First-principles data

TlNaO2 [R-3m, rhombohedral]
functional: HSE
formation enthalpy: -1.01 eV atom⁻¹

NbKB2O6 [Cc, monoclinic]
functional: r²SCAN
formation enthalpy: -2.69 eV atom⁻¹

Cs2PdH4 [P42/mnm]
functional: r2SCAN+rVV10
formation enthalpy: -0.35 eV atom⁻¹

ReMn3B4 [Pm]
functional: r²SCAN
formation enthalpy: -0.44 eV atom⁻¹

WZ aluminum arsenide
functional: PET-OMAD-S (machine-learned potential)
formation enthalpy: -0.43 eV atom⁻¹
experiment: AlAs (zincblende, F-43m): formation enthalpy = -116.3 kJ/mol, or -0.6027 eV/atom (300 K)

InCuAg [F-43m, cubic]
functional: GGA-PBEsol
formation enthalpy: 0.11 eV atom⁻¹

LiBiS2 [I41/amd]
functional: r2SCAN+rVV10
formation enthalpy: -0.85 eV atom⁻¹

SnZrS3 [Pnma, orthorhombic]
functional: r2SCAN+rVV10
formation enthalpy: -1.30 eV atom⁻¹

lithium manganese(III) oxide (LiMnO2) [I41/amd, tetragonal]
functional: r2SCAN+U+rVV10
formation enthalpy: -2.15 eV atom⁻¹
experiment: LiMnO2 (Pmmn): formation enthalpy = -2.175 eV/atom (powder, 300 K)

α-sodium metaaluminate
functional: r2SCAN0
formation enthalpy: -2.84 eV atom⁻¹
experiment: NaAlO2 (Pna21): formation enthalpy = -1137.3 kJ/mol (298 K)

CsSbS2 [P21/c, monoclinic]
functional: r2SCAN+rVV10
formation enthalpy: -0.89 eV atom⁻¹

Al2Zn3Te6 [C2, monoclinic]
functional: HSEsol
formation enthalpy: -0.57 eV atom⁻¹